Simulation summary

r2SCAN+U gives Sr2Ca4Mn5TiO18 in P-3, #147 a shear modulus of 100 GPa and a Young's modulus of 255 GPa.
r2SCAN+rVV10 predicts that Zn2VO3(AsO4) in P-3, #147 (non-spin-polarized) has a formation energy of -1.8 eV per atom.
DFT (r2SCAN) gives α-copper indium diselenide a volume of 25 Å³ per atom. Measurements on it find a volume of 24.29 Å³/atom (diffraction).
DFT (LDA) gives Sc3N2 in R-3m, #166 a lowest optical phonon at the zone centre (negative if imaginary) of 141.0 cm⁻¹.